Computed values

GaNiPdBa (R3m) by MACE-MPA-0 (machine-learned potential) → V/N 23.1 Å³ per atom
AuNb (P4/mmm) by DFT (PBEsol) → V/N 16.9 Å³ per atom
SrV2O6 (strontium metavanadate) (P-31m) by DFT (r2SCAN) → V/N 12.7 Å³ per atom [experiment: SrV2O6 (Pnma): volume 12.49 Å³/atom (diffraction)]
Zn4Sn3GeN8 (P1) by DFT (r2SCAN) → V/N 12.9 Å³ per atom
Ca3In2Ge3 (Cmcm) by DFT (r2SCAN) → V/N 24.8 Å³ per atom
CrSe2 (chromium diselenide) (Pa-3) by hybrid DFT (HSE06) → V/N 19.1 Å³ per atom
hcp iron by hybrid DFT (HSE06) → V/N 9.6 Å³ per atom [experiment: Fe (Im-3m): volume 11.84 Å³/atom (diffraction)]
Al6Au3Y2 (P-62m) by DFT (r2SCAN) → V/N 19.7 Å³ per atom